Formula; Symmetry; Case; Method; Remark; Result; measured
tetragonal Ta₃Co intermetallic; P4/mmm; -; RPA@PBEsol; doubtful: it includes the strain energy of another functional's geometry; formation energy per atom -0.05 eV/atom; -
Cu3Au-type MnNi₃; -; -; r2SCAN with spin–orbit coupling; -; "Mn orbital magnetic moment (spin quantization axis along a) 0.006 μB; Ni orbital magnetic moment (spin quantization axis along a) 0.034 μB"; -
orthorhombic VWMo₄ intermetallic; Cmmm; -; DFT (r2SCAN); -; "C11 425 GPa; C12 163 GPa; C13 219 GPa; C22 487 GPa; C23 162 GPa; C33 426 GPa"; -
orthorhombic rhodium indium antimonide Rh₃In₂Sb; Cmcm; -; DFT (r2SCAN); -; "reflectance at 450 nm 50 %; reflectance at 550 nm 58 %; reflectance at 633 nm 59 %; reflectance at 650 nm 59 %"; -
Pd8SbP2; C2/m; -; DFT (r2SCAN); -; "interband contribution to ε2 at 0.5 eV 62; interband contribution to ε2 at 0.75 eV 46; interband contribution to ε2 at 1 eV 32; interband contribution to ε2 at 1.25 eV 28; interband contribution to ε2 at 1.5 eV 26; interband contribution to ε2 at 2 eV 16"; -
orthorhombic TiB(001)/cubic Pd(100) interface; -; -; r2SCAN+rVV10; -; "ideal work of separation 5.06 J/m²; shortest nearest-neighbor distance across the interface 2.13 angstrom; Φ(film) − Φ(substrate) -1.57 eV"; -
rhombohedral scandium titanium nitride Sc₃Ti₅N₈; R-3m; -; MACE-MPA-0 (machine-learned potential); -; lowest zone-center optical phonon frequency (negative if imaginary) 137.4 cm-1; -
Cu2HgSiTe3S; Cm; interstitial H, in the growth that favours it most; r2SCAN+rVV10 with HSE06 band edges; -; formation energy with the Fermi level at midgap 1.56 eV; -
tetragonal YPd₆Zn intermetallic; P4/mmm; -; DFT (r2SCAN); -; "ε′(633 nm) 4.5; imaginary part of the dielectric constant at a wavelength of 633 nm 17"; -
LiO; Pnma; (001) surface, 9.2 Å film; hybrid DFT (HSE06); -; theoretical band gap Eg 3.97 eV; bulk LiO (P63/mmc): optical gap = 3.0 eV (powder, 295 K, UV/Vis diffuse reflectance)
SrBiAs; Cmcm; (001) surface, 4.3 Å film; HSE12; doubtful: it includes the strain energy of another functional's geometry; E_surf 0.46 J/m²; -
Mg2SiSeS3; P1; -; PET-OMAD-S (machine-learned potential); -; lowest zone-center optical phonon frequency (negative if imaginary) 95.82 cm-1; -
tetragonal AsLaRh₂Sb; P4/nmm; -; DFT (r2SCAN); -; N(EF) with SOC 0.53 per eV per atom; -
tetragonal HfPd₅In₂ intermetallic; I4/mmm; -; DFT (r2SCAN); -; "absorption cross section per particle volume (C_abs/V) for a small sphere immersed in water, 400 to 700 nm 9.8 μm²/μm³; absorption cross section per particle volume (C_abs/V) for a small sphere immersed in water, 700 to 1350 nm 4.9 μm²/μm³"; -
trigonal chromium gallium oxide CrGa₂O₄; P-3m1; -; LDA+U; -; net spin moment 0.49 μB per atom; -
cubic radium lanthanum ruthenium oxide Ra₂LaRuO₆; Fm-3m; -; DFT (r2SCAN); not the ground state; lowest zone-center optical phonon frequency (negative if imaginary) 60.17 cm-1; -
Mg3SbN; Pm-3m; -; DFT (r2SCAN); -; "calculated density 4.23 g/cm³; cohesive energy (E_coh) 3.25 eV/atom"; -
4H-SiC(000-1)/Nb₂Se₃ interface; -; -; r2SCAN with HSE06 band edges; this method failed its lab check; "barrier height ΦBn 1.73 eV; barrier height ΦBp 1.41 eV"; -
Ti5Re3; P4/mmm; -; r2SCAN-L; -; formation energy per atom -0.34 eV/atom; -
hexagonal SSeW; P-6m2; F(S) defect, in the growth that favours it most; r2SCAN+rVV10 with HSE06 band edges; -; formation energy with the Fermi level at midgap 1.90 eV; -
Zr2TaNbO8F2; P2; -; DFT (r2SCAN); -; theoretical Eg (direct) 3.730 eV; -
ZrSi2; Cmcm; -1% biaxial strain in the (010) plane; MVS; -; DOS within ~0.2 eV of EF 0.227 states/eV per atom; -
InGaZnO4; R3m; -4.5% uniaxial strain along [11-20]; DFT (PBEsol); -; lowest zone-center optical phonon frequency (negative if imaginary) 81.90 cm-1; -
cubic FO₁₈Ru₆Sr₄; I23; -; DFT (r2SCAN); -; "d ln μ/d ln V of the magnetic moment μ 1.11; bulk modulus under hydrostatic loading 115 GPa"; -